crystal & symmetry & case & functional & remark & ω$_{max}$(Γ) [cm-1] & measured \\
\hline
MgNiAl4O8 & R3m & - & r2SCAN+U & without LO-TO splitting & 778 & - \\
Ag$_{6}$TaVS$_{8}$ & P$\bar{4}$m2 & - & r2SCAN+rVV10 & without LO-TO splitting & 401 & - \\
chalcopyrite CuGaSe$_{2}$ & - & - & r²SCAN & without LO-TO splitting & 245 & highest zone-centre phonon = 257 cm⁻¹ (polarised infrared reflectivity) \\
Ag$_{3}$AlGa$_{2}$O$_{6}$ & C2/m & ε_[001] = -1%, uniaxial & GGA-PBEsol & without LO-TO splitting & 671 & - \\
Hf4CoSi & I422 & - & GGA-PBEsol & without LO-TO splitting & 356 & - \\
cubic Sc$_{2}$O$_{3}$ & - & - & r²SCAN & without LO-TO splitting & 667 & highest zone-centre phonon = 669 cm⁻¹ (powder, Raman) \\
TlMnP$_{3}$O$_{9}$ & Pnma & - & r2SCAN+U & has imaginary modes; without LO-TO splitting & 1356 & - \\
Ni$_{2}$As & P4/nmm & - & PET-OMat-S (machine-learned potential) & without LO-TO splitting & 279 & - \\
olivine-type Mn$_{2}$SnSe$_{4}$ & - & - & r2SCAN+rVV10 & without LO-TO splitting & 261 & - \\
Sr$_{2}$AuGa & Amm2 & - & MACE-MPA-0 (machine-learned potential) & doubtful: it relaxed to a cell whose proportions differ from the given one's by over 8%; without LO-TO splitting & 135 & - \\
AuBiOTe & Cmme & P = 4.5 GPa & r²SCAN & without LO-TO splitting & 391 & - \\
Ga$_{4}$NP$_{2}$As & I$\bar{4}$2m & shear strain of +5.4% between the [110] and [001] directions & r²SCAN & without LO-TO splitting & 556 & - \\